DFT results

YHfGe2N5 [Cmcm] / DFT-r2SCAN / V/N 11.5 Å³ per atom
RbK2LiPb4 [Cmcm] / DFT-r2SCAN / V/N 37.3 Å³ per atom
Ti6CuAl5 [Cmmm] / DFT-r2SCAN / V/N 15.9 Å³ per atom
Sr2Pt4SnGeSi2 [P-4m2], pressure: 16 GPa / DFT-PBEsol / V/N 17.5 Å³ per atom
AgAl4 [I4/mmm] / DFT-HSE06 / V/N 16.5 Å³ per atom
SnMgSe2 [Pmc21] / DFT-r2SCAN / V/N 32.2 Å³ per atom
Ba2Au3Ga4Al [P-4m2] / DFT-r2SCAN / V/N 22.7 Å³ per atom
Mg4InGa3 [P4/mmm] / DFT-r2SCAN / V/N 19.8 Å³ per atom
FeCo3B4 [Pm] / DFT-r2SCAN / V/N 7.7 Å³ per atom
Y6Mg23Se [Fm-3m] / DFT-r2SCAN / V/N 24.2 Å³ per atom
TiAg2 [P6/mmm] / MS1 / V/N 16.8 Å³ per atom
IrCoAl2 [Fm-3m] / DFT (LDA) / V/N 12.2 Å³ per atom
CuIn2SnBi [P3m1] / OFR2 / V/N 25.0 Å³ per atom
YCu2Ga5 [Immm] / DFT-r2SCAN / V/N 16.6 Å³ per atom
orthorhombic inverse perovskite Ca3SiO [Pnma], -1.5% axial strain in the [100] direction / MACE-MPA-0 (machine-learned potential) / V/N 21.4 Å³ per atom [observed: unstrained Ca3SiO (Pnma): volume = 20.98 Å³/atom (diffraction)]
Sr3As2O8 [R-3m] / PET-MAD-S 1.6 (machine-learned potential) / V/N 13.9 Å³ per atom
CaCo2SiP [I4mm] / DFT-HSE06 / V/N 13.9 Å³ per atom
MnScTiO5 [Pbam] / r²SCAN+U / V/N 10.9 Å³ per atom
Y2Ni3Al9 [Cmcm] / DFT-r2SCAN / V/N 15.7 Å³ per atom
Fe4GeSi3 [Im-3m] / DFT-PBEsol / V/N 10.6 Å³ per atom
Cu3Sc2AlO6 [P-3m1] / DFT-r2SCAN / V/N 11.8 Å³ per atom
LiAlSe2 [Pna21] / DFT-r2SCAN / V/N 23.3 Å³ per atom
NdPtSi [I41md] / DFT-r2SCAN / V/N 21.3 Å³ per atom
Ta4Au [I4/m], under biaxial strain of +1% in the (110) plane / EAM (force field) / V/N 18.5 Å³ per atom